First-principles data

tetragonal Pt2Zn in I4/mmm by r²SCAN → colour CIELAB (L*) 82, colour CIELAB (a*) 1, colour CIELAB (b*) 6, colour CIELAB (C*) 6
triclinic Ca9Ga10Nb2Si6O42 in P1 by r²SCAN → electron density of states mass 12 m_e, effective density of conduction states at 300 K 1e+21 per cm³, distance to the next conduction band of its spin 0.29 eV, distance to the conduction bottom of the other spin 3.34 eV, hole density of states mass 15 m_e, effective density of valence states at 300 K 1.5e+21 per cm³
La2MgPd3Al4 in P-4m2 by r²SCAN → field gradient Vzz (La) 8.11 ×10²¹ V/m², field gradient's asymmetry (La) 0.17, quadrupole coupling size (La) 40.4 MHz, highest NQR line (La) 8.63 MHz, field gradient Vzz (Mg) -0.79 ×10²¹ V/m², field gradient's asymmetry (Mg) 0.00
monoclinic CaAsI in P2_1/m by HSE → computed band gap 0.00 eV
orthorhombic LaCoZn2 in Cmcm by r²SCAN → plasma frequency 2.97 eV, rms Fermi velocity 3.71 ×10⁵ m/s, resistivity times mean free path 22.3 ×10⁻¹⁶ Ω m², lowest plasma frequency 2.36 eV, highest plasma frequency 3.69 eV, resistivity times mean free path along best axis 14.5 ×10⁻¹⁶ Ω m²
9R-barium manganese trioxide by r²SCAN+U → isochoric specific heat at 298 K 0.406 J/(g K)
orthorhombic antiperovskite Ba3SiO by r²SCAN + spin-orbit coupling (remark: The undoped crystal's own electrons and holes change the coefficient by 10 μV/K or more up to 10¹⁹ per cm³ at 600 K and up to 10²⁰ at 900 K, and the second set's often at heavier doping and lower temperature too. Those values, of which some even have their sign reversed, hang on the gap, and on giving electrons and holes the same relaxation time. r2SCAN usually makes a gap too narrow. HSE06 gives these bands a gap of 0.60 eV) → undoped Seebeck coefficient (a, 300 K) -170 μV/K, undoped Seebeck coefficient (a, 600 K) -67 μV/K, undoped Seebeck coefficient (a, 900 K) -58 μV/K, undoped Seebeck coefficient (b, 300 K) -394 μV/K, undoped Seebeck coefficient (b, 600 K) -152 μV/K, undoped Seebeck coefficient (b, 900 K) -80 μV/K
Hf2TiNi4Si4 in Immm by r²SCAN → states at the Fermi level 0.21 per eV per atom
cubic TaPtAl in F-43m, mobile electrons by r²SCAN + spin-orbit coupling (remark: The undoped crystal's own electrons and holes change the coefficient by 10 μV/K or more up to 10¹⁹ per cm³ at 900 K, and the second set's often at heavier doping and lower temperature too. Those values hang on the gap, and on giving electrons and holes the same relaxation time. HSE06 gives these bands a gap of 1.12 eV) → Seebeck coefficient at 600 K (doping 1e+18 per cm³) -505 μV/K, Seebeck coefficient at 600 K (doping 1e+19 per cm³) -316 μV/K, Seebeck coefficient at 600 K (doping 1e+20 per cm³) -142 μV/K, Seebeck coefficient at 600 K (doping 1e+21 per cm³) -46 μV/K
half-Heusler TiPtGe by r²SCAN → bulk modulus 168 GPa
tetragonal Ba5PtSe4 in I4/mmm, mobile holes (h⁺) by r²SCAN + spin-orbit coupling (remark: The undoped crystal's own electrons and holes change the coefficient by 10 μV/K or more up to 10¹⁸ per cm³ at 900 K, and the second set's often at heavier doping and lower temperature too. Those values hang on the gap, and on giving electrons and holes the same relaxation time. r2SCAN usually makes a gap too narrow) → Seebeck coefficient at 600 K (doping 1e+18 per cm³) 724 μV/K, Seebeck coefficient at 600 K (doping 1e+19 per cm³) 526 μV/K, Seebeck coefficient at 600 K (doping 1e+20 per cm³) 331 μV/K, Seebeck coefficient at 600 K (doping 1e+21 per cm³) 157 μV/K
triclinic C6H6Cl6FeO9Ru2 in P-1, at 1.5 GPa by r²SCAN+rVV10 → volume 14.3 Å³ per atom [measured: C6H6Cl6FeO9Ru2 (P-1) at ambient pressure: volume = 16.04 Å³/atom (120 K, diffraction)]
Pd3In2 in I4/mmm by r²SCAN → lowest optical phonon at the zone centre (negative if imaginary) 83.18 cm⁻¹
P4/mbm YB4(110) on Fm-3m CaF2(111) by r²SCAN+rVV10 with HSE06 band edges (remark: this method failed a lab check: a barrier's change between two metals on one substrate) → electron barrier 2.91 eV, hole barrier 6.58 eV
rhombohedral Ba3CaRuO6 in R-3c by r²SCAN → field gradient Vzz (O) 6.39 ×10²¹ V/m², field gradient's asymmetry (O) 0.48, quadrupole coupling size (O) 3.96 MHz, highest NQR line (O) 1.14 MHz
orthorhombic trisodium niobate in Pmn2_1 by Boltzmann equation in r²SCAN+U → share of the lattice thermal conductivity that is tunnelling between modes at 300 K by the Boltzmann equation in r2SCAN+U 6.23 %, ratio of the best direction's lattice thermal conductivity to the worst's at 300 K by the Boltzmann equation in r2SCAN+U 1.46, lattice thermal conductivity in its worst direction at 300 K by the Boltzmann equation in r2SCAN+U 4.55 W/(m K), mean width of the phonons, as a share of their frequency, at 300 K by the Boltzmann equation in r2SCAN+U 2.26 %, mean lattice thermal conductivity in r2SCAN+U at 300 K 5.81 W/(m K)
rhombohedral RbK4AuAs2 in R-3m by GGA-PBEsol (remark: doubtful) → hole mass (harmonic mean over directions) 0.821 m_e
AuTl in Pnma by r²SCAN+SOC → energy of formation -0.01 eV per atom
hexagonal KSrSb in P6_3/mmc by mBEEF → energy of formation -0.87 eV per atom
amorphous O-Te (33.3 at.% Te, balance O), nickel-on-tellurium substitution (Ni_Te), site average by r²SCAN (remark: the same calculation in HSE06 failed its lab check; a learned potential made the glass) → transition level above valence band (+1/0) 0.71 eV, transition level above valence band (0/-1) 1.26 eV, transition level above valence band (-1/-2) 0.84 eV, transition level above valence band (-2/-3) 2.51 eV, transition level above valence band (0/-2) 1.05 eV
YNi5 in P6/mmm, double counting: fixed, kelvin: 600 by r²SCAN+DMFT at 600 K with a fixed double counting, paramagnetic → paramagnet's gap by DMFT 0.0 eV, paramagnet's largest lasting local moment along one axis by DMFT 0.15 μB, largest instantaneous local moment along one axis by DMFT 1.01 μB [measured: YNi5 (Haucke compound, P6/mmm): band gap = 0 eV (a metal, no gap)]
Rb2Ce2TiSe6 in C2/m by HSE → computed band gap 1.96 eV
tetragonal YHf4Fe5 in P4/mmm by r²SCAN+rVV10 → density of states within about 0.2 eV of the Fermi level 0.240 states/eV per atom
Cs2Ag2ThS4 in C2/m by r²SCAN+rVV10 → energy of formation -1.40 eV per atom
trigonal Zn4InP5 in P-3m1 by r²SCAN+rVV10 → energy of formation -0.02 eV per atom
tetragonal BiSO in I4/mmm by r²SCAN → mean electron mass 0.35 electron masses
Cd4N2BrI in R-3m by B3LYP+SOC → volume 20.8 Å³ per atom
rhombohedral Sr4MgGa2 in R-3m by r²SCAN → resistivity times mean free path along worst axis 42.9 ×10⁻¹⁶ Ω m², spin polarisation of current -12 %
tetragonal BaAuIn3 in I4mm by r²SCAN → volume 27.9 Å³ per atom
hexagonal Ti4SnSbN2 in P-6m2 by r²SCAN (remark: metallic, and in good metals electrons carry most of the heat) → bulk over shear modulus 2.26, longitudinal sound speed 6.03 km/s, transverse sound speed 3.18 km/s, mean sound speed 3.55 km/s, Debye temperature 434 K, minimum lattice thermal conductivity 1.2 W/(m K)
trigonal ordered Sn0.25Si0.75 in P-3m1 by SCAN0 (remark: doubtful) → computed smallest direct gap 1.436 eV
monoclinic C6H8CdI2N4 in C2/c by r²SCAN+rVV10 → nearest neighbours (N–H) 1.02 Å, nearest neighbours (C–H) 1.08 Å, nearest neighbours (C–N) 1.33 Å, nearest neighbours (Cd–N) 2.33 Å, nearest neighbours (H–I) 2.76 Å